Computed values

According to GGA-PBEsol, B32 LiZn has a unit-cell edge length a of 6.059 Å, a density ρ of 4.319 g/cm³, a ⟨d_NN⟩ of 2.624 Å, a shortest Li–neighbor distance in the first coordination shell of 2.624 Å and a distance from Li to its farthest first-shell neighbor of 2.624 Å. Experimentally, it has a = 6.234 Å (B32).
According to GGA-PBEsol, T2-MgAl2C2 has a unit-cell edge length a of 3.375 Å, a unit-cell parameter c of 5.772 Å, a density ρ of 2.983 g/cm³, a ⟨d_NN⟩ of 2.101 Å, a shortest Mg–neighbor distance in the first coordination shell of 2.492 Å and a distance from Mg to its farthest first-shell neighbor of 2.806 Å. Experimentally, MgAl2C2 (P-3m1) has a = 3.377 Å.
At the GGA-PBEsol level, ZnAl2O4 spinel in Fd-3m shows a unit-cell edge length a of 8.098 Å, a density ρ of 4.586 g/cm³, a ⟨d_NN⟩ of 1.923 Å, a shortest O–neighbor distance in the first coordination shell of 1.918 Å and a distance from O to its farthest first-shell neighbor of 1.949 Å. Experimentally, it has a = 8.062 Å (spinel) and a density of 4.6 g/cm³ (gahnite, specific gravity).
At the GGA-PBEsol level, B2 AuZn in Pm-3m (at 5 GPa) shows a unit-cell edge length a of 3.095 Å, a density ρ of 14.69 g/cm³, a ⟨d_NN⟩ of 2.681 Å, a shortest Au–neighbor distance in the first coordination shell of 2.681 Å, a distance from Au to its farthest first-shell neighbor of 2.681 Å and a relative change in volume ΔV/V_0 of -3.161 %. In experiments on AuZn (β' cP2, Pm-3m) at ambient pressure, a = 3.15 Å.
According to GGA-PBEsol, hcp Zn in P63/mmc (+2.4% biaxial strain in the (0001) plane) has a unit-cell edge length a of 2.697 Å, a unit-cell parameter c of 4.531 Å, a density ρ of 7.607 g/cm³, a ⟨d_NN⟩ of 2.697 Å, a shortest Zn–neighbor distance in the first coordination shell of 2.697 Å and a distance from Zn to its farthest first-shell neighbor of 2.749 Å. When unstrained Zn (distorted hcp, P63/mmc) is measured, the density is 7.14 g/cm³ (298 K). When unstrained Zn (hcp, P63/mmc) is measured, a = 2.659, c = 4.936 Å (293 K).
According to GGA-PBEsol, wurtzite ZnO in P63mc (+3.6% biaxial strain in the (0001) plane) has a unit-cell edge length a of 3.348 Å, a unit-cell parameter c of 5.004 Å, a density ρ of 5.565 g/cm³, a ⟨d_NN⟩ of 1.997 Å, a shortest Zn–neighbor distance in the first coordination shell of 1.997 Å and a distance from Zn to its farthest first-shell neighbor of 2.000 Å. As measured, unstrained ZnO (wurtzite, P63mc) has a = 3.25, c = 5.21 Å (300 K). As measured, unstrained ZnO (zincite, P63mc) has a density of 5.61 g/cm³.
At the GGA-PBE level, Mn incorporated on the Ru sublattice (Mn_Ru) in RuAl2 in I4/mmm (1 in 9) shows a unit-cell edge length a of 3.143 Å, a unit-cell parameter c of 8.461 Å, an avg. dopant–NN distance (14 neighbors) of 2.770 Å and a relative variation of the volume per atom of -0.650 %.
At the GGA-PBE level, Na2HgO2 in I4/mmm shows a unit-cell edge length a of 3.468 Å, a unit-cell parameter c of 13.51 Å, a density ρ of 5.697 g/cm³, a ⟨d_NN⟩ of 2.150 Å and a minimum atomic pair distance r_min of 2.011 Å. Experiment gives it a = 3.413, c = 13.3 Å (diffraction).
According to GGA-PBEsol, NaN3 in R-3m (at 9 GPa) has a unit-cell edge length a of 3.251 Å, a unit-cell parameter c of 15.24 Å, a density ρ of 2.321 g/cm³, a ⟨d_NN⟩ of 1.462 Å, a shortest N–neighbor distance in the first coordination shell of 1.175 Å and a distance from N to its farthest first-shell neighbor of 1.175 Å. As measured, NaN3 (F5_1, trigonal, R-3m) at ambient pressure has a = 3.646, c = 15.214 Å and a density of 1.846 g/cm³.
According to GGA-PBEsol, rhombohedral Sb in R-3m (at 2 GPa) has a unit-cell edge length a of 4.284 Å, a unit-cell parameter c of 10.83 Å, a density ρ of 7.049 g/cm³, a ⟨d_NN⟩ of 2.910 Å, a shortest Sb–neighbor distance in the first coordination shell of 2.910 Å and a distance from Sb to its farthest first-shell neighbor of 2.910 Å. Experiment gives Sb (A7, R-3m) at ambient pressure a density of 6.62 g/cm³. Experiment gives Sb (arsenic structure, R-3m) at ambient pressure a = 4.31, c = 11.279 Å (299 K, X-ray diffraction).
According to r²SCAN, rhombohedral LaAlO3 (at 6 GPa) has a unit-cell edge length a of 5.313 Å, a unit-cell parameter c of 12.98 Å, a density ρ of 6.715 g/cm³, a ⟨d_NN⟩ of 2.010 Å, a shortest Al–neighbor distance in the first coordination shell of 1.882 Å and a distance from Al to its farthest first-shell neighbor of 1.882 Å. In the lab, LaAlO3 (perovskite, R-3c) at ambient pressure shows a = 3.78 Å and a density of 6.532 g/cm³ (from unit-cell volume).
According to GGA-PBEsol, MgO (+2% biaxial strain in the (111) plane) has a unit-cell edge length a of 4.256 Å, a density ρ of 3.474 g/cm³, a ⟨d_NN⟩ of 2.128 Å, a shortest O–neighbor distance in the first coordination shell of 2.128 Å, a distance from O to its farthest first-shell neighbor of 2.128 Å and a strain perpendicular to the (111) plane of -0.721 %. When unstrained MgO (Fm-3m) is measured, a = 4.21 Å (powder, X-ray diffraction). When unstrained MgO (magnesia, Fm-3m) is measured, the density is 3.58 g/cm³.
According to GGA-PBEsol, Ti2InC in P63/mmc has a unit-cell edge length a of 3.108 Å, a unit-cell parameter c of 14.03 Å, a density ρ of 6.300 g/cm³, a ⟨d_NN⟩ of 2.330 Å, a shortest In–neighbor distance in the first coordination shell of 2.999 Å and a distance from In to its farthest first-shell neighbor of 3.108 Å. In experiments on it, a = 3.133, c = 14.1 Å (211 MAX phase, hexagonal, powder, 300 K, synchrotron XRD) and the density is 6.2 g/cm³ (theoretical density from lattice parameters).
According to GGA-PBEsol, BeZnS2 in R3m (+1% uniaxial strain along [0001]) has a unit-cell edge length a of 3.599 Å, a unit-cell parameter c of 17.94 Å, a density ρ of 3.428 g/cm³, a ⟨d_NN⟩ of 2.158 Å, a shortest Be–neighbor distance in the first coordination shell of 2.090 Å and a distance from Be to its farthest first-shell neighbor of 2.178 Å.
At the GGA-PBEsol level, ZnSiN2 in R3m (-4.5% biaxial strain in the (0001) plane) shows a unit-cell edge length a of 2.918 Å, a unit-cell parameter c of 15.86 Å, a density ρ of 5.176 g/cm³, a ⟨d_NN⟩ of 1.750 Å, a shortest N–neighbor distance in the first coordination shell of 1.635 Å and a distance from N to its farthest first-shell neighbor of 2.062 Å.
According to PBE+D3(BJ), As substituting for Se in TaMoS2Se2 in P-6m2 (1 in 8) has a unit-cell edge length a of 3.290 Å, a unit-cell parameter c of 12.17 Å, an avg. dopant–NN distance (3 neighbors) of 2.540 Å and a relative variation of the volume per atom of -0.901 %.
At the GGA-PBEsol level, β-HgS (at 3 GPa) shows a unit-cell edge length a of 5.802 Å, a density ρ of 7.910 g/cm³, a ⟨d_NN⟩ of 2.513 Å, a shortest Hg–neighbor distance in the first coordination shell of 2.513 Å, a distance from Hg to its farthest first-shell neighbor of 2.513 Å and a relative change in volume ΔV/V_0 of -4.335 %. When HgS (cubic, black, F-43m) at ambient pressure is measured, the density is 7.73 g/cm³ (293 K). When HgS (zincblende, F-43m) at ambient pressure is measured, a = 5.85 Å (300 K).
According to PBE+D3(BJ), Sb4Se3S3 in Pmn21 has a unit-cell edge length a of 3.916 Å, a b-axis lattice constant of 11.48 Å, a unit-cell parameter c of 11.13 Å, a density ρ of 5.442 g/cm³, a ⟨d_NN⟩ of 2.601 Å and an average interlayer distance d of 5.739 Å.
At the GGA-PBEsol level, zinc-blende AlAs in F-43m shows a unit-cell edge length a of 5.681 Å, a density ρ of 3.691 g/cm³, a ⟨d_NN⟩ of 2.460 Å, a shortest As–neighbor distance in the first coordination shell of 2.460 Å and a distance from As to its farthest first-shell neighbor of 2.460 Å. Measurements on AlAs (F-43m) find a = 5.661 Å (zincblende, 298 K) and a density of 3.79 g/cm³ (298 K).
According to r²SCAN, Si incorporated on the P sublattice (Si_P) in half-Heusler LiMgP (1 in 16) has a unit-cell edge length a of 5.996 Å, an avg. dopant–NN distance (8 neighbors) of 2.616 Å and a relative variation of the volume per atom of 0.965 %.
According to GGA-PBEsol, Sb incorporated on the Zn sublattice (Sb_Zn) (site 1 of 3) in ordered ZnSe0.8Te0.2 in I-4m2 (10% Sb) has a unit-cell edge length a of 4.087 Å, a unit-cell parameter c of 29.28 Å, an avg. dopant–NN distance (4 neighbors) of 2.897 Å and a relative variation of the volume per atom of 4.173 %.